DFT results

crystal	space group	system	theory	remark	result	lab value
β-Ga₂Se₃	Cc, monoclinic	Se interstitial	r2SCAN with HSE06 band edges	further charges may be stable	emission bandwidth at 300 K for electron capture by a center of charge +1 0.42 eV	-
strontium mercury antimonide (SrHgSb)	C2/m, monoclinic	-	r2SCAN+rVV10	-	volume 29.3 Å^3/atom	-
Na4LiNi5O10	C2/m	-	r2SCAN+U shifted to the HSE06 gap	-	calculated blueshift of the absorption onset from the bandgap 0.36 eV; optical absorption edge at 10 μm⁻¹ (direct transitions only) 2.68 eV; direct optical absorption coefficient α at λ = 589 nm 0.00 per μm; ideal PCE at 0.5 μm absorber thickness (direct transitions only) 12.2 %	-
cesium molybdenum bromide (CsMoBr₆)	C2/c, monoclinic	-	r2SCAN+U+rVV10	-	energy above the ground-state hull 88 meV/atom; crystal density 4.65 g/cm^3	-
Si–As–Te glass (10 at.% Si, 48 at.% As and 42 at.% Te)	-	-	DFT-HSE06	a learned potential made the glass	calculated bandgap without tail states 1.497 eV	-
lithium thallium neptunium selenide (Li₂Tl₃NpSe₆)	C2/m, monoclinic	-	r2SCAN+rVV10	-	average QTAIM atomic volume of Li 4.1 Å³; average QTAIM atomic volume of Tl 26.3 Å³; average QTAIM atomic volume of Np 19.4 Å³; average QTAIM atomic volume of Se 32.7 Å³	-
palladium cobalt nickel germanide (PdCo₂NiGe₂)	P3m1, trigonal	Mn-for-Ni substitution, 1 in 6	optB88-vdW	-	density of states N(E) averaged over approximately E_F ± 0.4 eV 0.800 states/eV per atom; electron spin polarization in an energy window around E_F -10.47 %; maximum spin magnetic moment on a single atom 2.312 μB	-
Ba3P4O13	P-1	electrons	HSE06 + SOC	-	Seebeck coefficient α for a doping density of 1e+18/cm³ at 600 K -494 μV K⁻¹; Seebeck coefficient α for a doping density of 1e+19/cm³ at 600 K -298 μV K⁻¹; Seebeck coefficient α for a doping density of 1e+20/cm³ at 600 K -124 μV K⁻¹	-
mercury zinc telluride (HgZn₂Te₃)	Cc, monoclinic	-	MACE-MPA-0 (machine-learned potential)	-	B_0 41 GPa	-
TaNbCo₃Ni₃ intermetallic	Amm2, orthorhombic	-	DFT-PBEsol	-	magnetic moment per atom 0.07 Bohr magnetons per atom	-
cesium lithium titanium telluride (Cs₂Li₂TiTe₄)	C222, orthorhombic	-	r2SCAN+rVV10 shifted to the HSE06 gap	-	calculated blueshift of the absorption onset from the bandgap 0.30 eV; optical absorption edge at 10 μm⁻¹ (direct transitions only) 2.68 eV; direct optical absorption coefficient α at λ = 589 nm 0.045 per μm; ideal PCE at 0.5 μm absorber thickness (direct transitions only) 14.5 %	-
cobalt oxide (CoO₂)	C2/m, monoclinic	-	r2SCAN+U+rVV10	-	electron effective mass along the b axis 2.3 m_0; m_e* at 4° from a 3.7 m_0; effective mass of electrons at an angle of 4° to the normal of the ab plane 24 m_0	-
cesium thallium selenide (Cs₃TlSe₃)	C2/m, monoclinic	-	DFT-HSE06	-	calculated E_g 2.42 eV	-
CuCoPtS4	Imma	holes	r2SCAN + SOC	The undoped crystal's own electrons and holes change the coefficient by 10 μV/K or more up to 10¹⁹ per cm³ at 600 K and up to 10²⁰ at 900 K, and the second set's often at heavier doping and lower temperature too. Those values, of which some even have their sign reversed, hang on the gap, and on giving electrons and holes the same relaxation time. r2SCAN usually makes a gap too narrow. HSE06 gives these bands a gap of 1.16 eV	highest power factor normalised by the relaxation time at 300 K 17 ×10¹⁰ W/(m K² s); highest power factor normalised by the relaxation time at 600 K 42 ×10¹⁰ W/(m K² s); highest power factor normalised by the relaxation time at 900 K 53 ×10¹⁰ W/(m K² s)	-
Pb₂VO(SeO₃)₃	P2₁/c, monoclinic	-	r2SCAN+U shifted to the HSE06 gap	-	zero-frequency electronic refractive index 2.02; ε_∞ 4.09; index of refraction at 589 nm 2.07; long-wavelength Δn 0.068; Δn at 589 nm 0.074; V_d 30	-
kesterite Cu₂ZnGeS₄	-	-	DFT-PBEsol	-	minimum optical phonon frequency ω_min at the Γ point (imaginary modes negative) 80.49 cm^-1	-
VPd2 on 3C-SiC(110)	-	-	DFT-r2SCAN	-	interfacial energy per unit area (γ_int) 1.36 J m-2	-
magnesium rhodium palladium germanide (MgRhPdGe)	F4̄3m, cubic	-	DFT-r2SCAN	-	Fermi-level density of states 0.65 per eV per atom	-
Cu₂ZrTeSeS	C2/m, monoclinic	-	DFT-r2SCAN	-	energy above the ground-state hull 45 meV/atom; energy of cohesion 4.38 eV/atom; crystal density 5.87 g/cm^3; formation energy with SOC -0.834 eV/atom	-
ScCu₄In intermetallic	F4̄3m, cubic	+0.8% uniaxial strain along [001]	DFT-r2SCAN	without LO-TO splitting	highest Γ-point phonon frequency 303 cm^-1	-
(NH4)2PtCl6	Fm-3m	-	r2SCAN+rVV10	-	calculated E_g 1.91 eV	-
KNa4Br5	Immm	-	DFT-PBEsol	-	effective mass of electrons 0.32 m_0	-
Ca₂Cd₃Se₄Te	Cm, monoclinic	-	SevenNet-l3i5 (machine-learned potential)	-	heat of formation -1.03 eV/atom	-
orthorhombic SrCO₃(100)/hexagonal BN(0001)	-	-	r2SCAN+rVV10 with HSE06 band edges	-	E_v(film) - E_v(substrate) -0.60 eV; E_c(film) - E_c(substrate) 0.29 eV	-
C₅FeO₅	C2/c, monoclinic	at 6 GPa	SOGGA	-	effective mass of electrons 4.00 m_0	-
barium bismuth oxide (Ba₅Bi₅O₁₃)	C2, monoclinic	-	DFT-r2SCAN	-	hole effective mass m_h* at 8° from [001] 0.31 m_0; hole effective mass along [010] 0.75 m_0; hole effective mass at 8° from the a* axis 0.96 m_0	-
(100) SrGeO₃ surface	P2₁/c, monoclinic	top layer O, then Sr	DFT-r2SCAN	-	filled surface-state position with respect to the VB maximum 0.23 eV; scalar surface stress ½ Tr f (positive if tensile) 0.9 N/m	-
FeAsS	P21/c	-	r2SCAN + SOC	The undoped crystal's own electrons and holes change the coefficient by 10 μV/K or more up to 10¹⁸ per cm³ at 600 K and up to 10²⁰ at 900 K, and the second set's often at heavier doping and lower temperature too. Those values, of which some even have their sign reversed, hang on the gap, and on giving electrons and holes the same relaxation time. r2SCAN usually makes a gap too narrow	intrinsic electrical conductivity in the most conductive direction divided by the relaxation time at 600 K 0.0055 ×10¹⁸ per Ω m s; intrinsic electrical conductivity in the most conductive direction divided by the relaxation time at 900 K 0.13 ×10¹⁸ per Ω m s; undoped electrical conductivity over relaxation time along the second principal axis at 600 K 0.0054 ×10¹⁸ per Ω m s; undoped electrical conductivity over relaxation time along the second principal axis at 900 K 0.12 ×10¹⁸ per Ω m s; σ/τ (no doping, third principal direction, T = 600 K) 0.0043 ×10¹⁸ per Ω m s; σ/τ (no doping, third principal direction, T = 900 K) 0.10 ×10¹⁸ per Ω m s	-
Sc₂Sn intermetallic	Pnma, orthorhombic	-	DFT-r2SCAN	-	crystal density 4.77 g/cm^3; energy relative to the most stable decomposition products 61 meV/atom; energy of cohesion 4.38 eV/atom; total DOS at the Fermi energy 0.50 per eV per atom	-
Pd3Zn	Pm-3m	-0.75% biaxial strain in the (001) plane	DFT-PBEsol	-	minimum optical phonon frequency ω_min at the Γ point (imaginary modes negative) 139.5 cm^-1	-
calcium vanadium oxide (CaV₂O₆)	Pmn2₁, orthorhombic	-	DFT-HSE06	-	heat of formation -2.55 eV/atom	CaV2O6 (C2/m): formation enthalpy -2329 kJ/mol (298 K, Kubaschewski's thermochemical tables)
NbHfZrOx glass (Nb:Hf:Zr = 39:33:28)	-	-	r2SCAN+rVV10	a learned potential made the glass; this method failed its lab check; its conductivities tend to be low	vibrational thermal conductivity at 100 K in the Allen–Feldman model 0.413 W/(m·K); vibrational thermal conductivity at 150 K in the Allen–Feldman model 0.580 W/(m·K); vibrational thermal conductivity at 200 K in the Allen–Feldman model 0.705 W/(m·K); vibrational thermal conductivity at 250 K in the Allen–Feldman model 0.797 W/(m·K); vibrational thermal conductivity at 400 K in the Allen–Feldman model 0.950 W/(m·K); vibrational thermal conductivity at 500 K in the Allen–Feldman model 0.999 W/(m·K)	-